Vanadium (V)
First ionization potential: 6.75 eV

Chromium (Cr)
First ionization potential: 6.77 eV

Manganese (Mn)
First ionization potential: 7.43 eV

Iron (Fe)
First ionization potential: 7.90 eV